What is the ionization energy of francium? It is 4.07 eV. The element molybdenum has an ionization energy of 7.09 eV. For argon, the ionization energy is 15.76 eV. Zirconium's ionization energy is 6.63 eV. The ionization energy of tin is 7.34 eV. The ionization energy of the krypton atom is 14.00 eV.